{"compound": "Cr2Pu5S12", "space_group": "C2/m", "method": "DFT (r2SCAN)", "electron mass (at 12° from [10−1]) [m_e]": 8.7, "electron mass (at 20° from [101]) [m_e]": 14, "electron mass (along b) [m_e]": 18}
{"compound": "ZnTe", "space_group": "F-43m", "experimental value": "volume = 28.22 Å³/atom (diffraction)", "method": "DFT-PBEsol", "volume [Å³ per atom]": 27.9}
{"compound": "Al3P2As", "space_group": "P3m1", "system": "P = 1 GPa", "method": "DFT (r2SCAN)", "computed smallest direct gap [eV]": 2.886}
{"compound": "Sr2TaMoO6", "space_group": "Fm-3m", "method": "r2SCAN+U", "net moment [μB per atom]": 0.00}
{"compound": "PbInNpCl6", "space_group": "P-31c", "method": "r2SCAN+U", "magnetisation [T]": 0.15}
{"compound": "Hf6RuIr5", "space_group": "P2/m", "method": "DFT (r2SCAN)", "states at the Fermi level [per eV per atom]": 0.51}
{"compound": "Tl4Mg3SnF12", "space_group": "Im-3m", "method": "DFT (r2SCAN)", "energy above hull [meV/atom]": 55, "cohesive energy [eV/atom]": 4.17, "density [g/cm³]": 6.80, "formation energy with spin-orbit coupling [eV/atom]": -2.765}
{"compound": "Mg6Ir2Au", "space_group": "P-3m1", "method": "DFT (r2SCAN)", "wavelength (dip in reflectance) [nm]": 560, "reflectance (dip in reflectance) [%]": 52}
{"compound": "MgPt2Zn2Ga2", "space_group": "R-3m", "method": "DFT (r2SCAN)", "elastic constant (C11) [GPa]": 230, "elastic constant (C12) [GPa]": 143, "elastic constant (C13) [GPa]": 54.7, "elastic constant (C33) [GPa]": 196, "elastic constant (C44) [GPa]": 26.8, "elastic constant (C14) [GPa]": -9.9}
{"compound": "orthorhombic perovskite PrInO3", "system": "vacant In site, at the defect's most favorable μ limit", "method": "r2SCAN with HSE06 band edges", "remark": "further charges may be stable", "formation energy with Fermi level in mid gap [eV]": 2.65}
{"compound": "NaCaSiO3(OH)", "space_group": "P2_1", "system": "vacant Ca site, at the defect's most favorable μ limit", "method": "r2SCAN with HSE06 band edges", "formation energy with Fermi level at valence band top (charge +1) [eV]": 3.15, "formation energy with Fermi level at valence band top (charge -1) [eV]": 5.20, "formation energy with Fermi level at valence band top (charge -2) [eV]": 7.92}
{"compound": "YMg14Al", "space_group": "Amm2", "method": "DFT (r2SCAN)", "reflectance (450 nm) [%]": 82, "reflectance (550 nm) [%]": 82, "reflectance (633 nm) [%]": 83, "reflectance (650 nm) [%]": 83}